We ran r²SCAN on ScP₅ (P2₁/m) and found that its m_e* at 6° from a is 0.35 m₀, its effective mass of electrons at an angle of 6° to the normal of the ab plane is 0.51 m₀ and its b-axis electron effective mass is 0.62 m₀. When SrY2In2 (P4/mbm) is calculated with r²SCAN, the EFG V_zz (In) is -10.5 ×10²¹ V/m², the In quadrupolar asymmetry parameter η_Q is 0.75, the magnitude of the In quadrupole coupling constant is 196 MHz and the highest ν_NQR(In) is 31.2 MHz. We ran r²SCAN on CsCO₂N₅ (C2/c) and found that its electron occupation of the 2p subshell per nitrogen atom is 3.0 and its centre of gravity of the occupied N 2p states with respect to the top of the valence band is -3.29 eV. When Sr₂Si₅N₈ (Pmn2₁) (geometry optimized with r2SCAN) is calculated with LC-ωPBE, the computed E_g is 9.69 eV. In experiments on it, the band gap is 4.68 eV (orthorhombic, powder, diffuse reflection spectroscopy). We ran r²SCAN on Sr2ZnGeSi2 (P63/mmc) and found that its EFG V_zz (Zn) is 10.8 ×10²¹ V/m², its Zn quadrupolar asymmetry parameter η_Q is 0.00, its magnitude of the Zn quadrupole coupling constant is 32.0 MHz, its highest ν_NQR(Zn) is 9.60 MHz, its EFG V_zz (Si) is -3.48 ×10²¹ V/m² and its Si quadrupolar asymmetry parameter η_Q is 0.00. We ran r2SCAN + spin-orbit coupling on RbTl₂InBr₄ (P2/m) and found that its spin-orbit-induced spin splitting in the valence band is 0.00 meV, its k-linear spin-splitting coefficient of the valence band is 0.00 eV Å, its energy separation of the spin-split conduction bands is 0.00 meV and its CB spin-splitting coefficient α is 0.00 eV Å. When a nitrogen substitutional on oxygen adjacent to a zinc substitutional on aluminum (NO–ZnAl) in α-Al₂O₃ is calculated with r²SCAN, the metastable double donor level (+2/+1) above E_v is 0.71 eV and the metastable donor level (+1/0) above E_v is 0.45 eV. When NaCaRhH₆ (F-43m) is calculated with r²SCAN, the EFG V_zz (Na) is 0.00 ×10²¹ V/m², the EFG V_zz (Ca) is 0.00 ×10²¹ V/m², the EFG V_zz (Rh) is 0.00 ×10²¹ V/m², the EFG V_zz (H) is 1.00 ×10²¹ V/m², the H quadrupolar asymmetry parameter η_Q is 0.16 and the magnitude of the H quadrupole coupling constant is 0.069 MHz. When KLa₂NbO₆ (C2/m) is calculated with HSE, the computed direct band gap is 5.322 eV. We ran r2SCAN+rVV10 on C₁₉H₁₅NO₃S (P-1) and found that its average net Bader charge per C atom is 0.19 e, its average net Bader charge per H atom is 0.08 e, its average net Bader charge per O atom is -1.19 e, its average net Bader charge per N atom is -1.35 e and its average net Bader charge per S atom is 0.10 e. We ran r²SCAN on HfIrCu (Cmcm) ((010) in-plane biaxial strain of -0.75%) and found that its lowest optical-branch frequency at the BZ center (negative for an imaginary mode) is 86.93 cm-1. We ran r²SCAN on YbTaO4 (P2/c) (at 600 K) and found that its a-axis phonon thermal conductivity κ_ph is 3.7 W/(m·K), its lattice thermal conductivity along the b axis is 2.4 W/(m·K) and its c-axis phonon thermal conductivity k_ph is 3.7 W/(m·K). When cubic NbFeSb (110) deposited on cubic ZrO₂ (110) is calculated with r2SCAN+rVV10, the work of interfacial separation is 1.78 J m-2, the shortest distance across the interface is 1.96 Å and the interface dipole barrier is 1.34 eV. When a tetragonal AlGaAs₂ (100) [zincblende (110)]/tetragonal SnO₂ (110) heterostructure, fit 3 is calculated with r2SCAN+rVV10 with HSE06 band edges, the valence-band offset (AlGaAs₂ minus SnO₂) is 2.63 eV and the conduction-band offset (AlGaAs₂ minus SnO₂) is 1.52 eV. We ran r2SCAN+rVV10 on C20H18OS (P21) and found that its E above hull is 160 meV atom⁻¹, its energy of cohesion is 5.10 eV per atom and its crystallographic density D_x is 1.39 g/cm³. We ran HSE on the (0001) surface of GdH3 (P-3c1) (ending in 3 H over H, from the bulk band edges) and found that its surface ionization energy is 4.77 eV. We ran r²SCAN on Ta₂MoCo₉ (P4/mmm) and found that its heat of formation is 0.01 eV per atom. When Sr₃Pt₂Bi₃ (Cmcm) is calculated with r2SCAN+rVV10, the reflectance at 450 nm is 43 %, the reflectance at 550 nm is 40 %, the reflectance at 633 nm is 43 % and the reflectance at 650 nm is 45 %. When Ni₃GeS₄ (C2) is calculated with r2SCAN shifted to the HSE06 gap, the computed offset of the absorption onset above the band gap is 0.04 eV, the photon energy hν at the 10 per micron onset of direct absorption is 1.15 eV, the direct absorption coefficient at 589 nm is 73 per μm and the η_max of an ideal 0.5 μm thick solar cell (direct transitions only) is 30.0 %. We ran r²SCAN on PdPtGe₂ (P-3m1) and found that its CIELAB lightness L* is 83, its CIE 1976 a* coordinate is -3, its b* coordinate in CIELAB colour space is 3 and its C* (CIELAB color) is 4. When K₂CuRhCl₆ (Fm-3m) is calculated with r²SCAN, the CBM effective mass is 0.47 m₀. We ran r2SCAN+rVV10 on non-crystalline (Al₂O₃)₀.₄₁₈(HfO₂)₀.₅₈₂ (remark: a learned potential made the glass) and found that its electronic contribution to the dielectric constant is 3.56 and its static dielectric constant is 13.6. When MnCr2Se3S (Cm) (at 300 K) is calculated with r²SCAN, the median phonon MFP for thermal transport is 22 nm, the median group velocity of heat-carrying phonons is 2.5 km s⁻¹ and the median relaxation time τ of the heat carriers is 8.8 ps. We ran HSE on a (001)-oriented surface of Ba₂GeP₂ (P2₁/c) (terminated by Ge over Ba, from the bulk band edges) and found that its CBM depth below vacuum is 2.31 eV.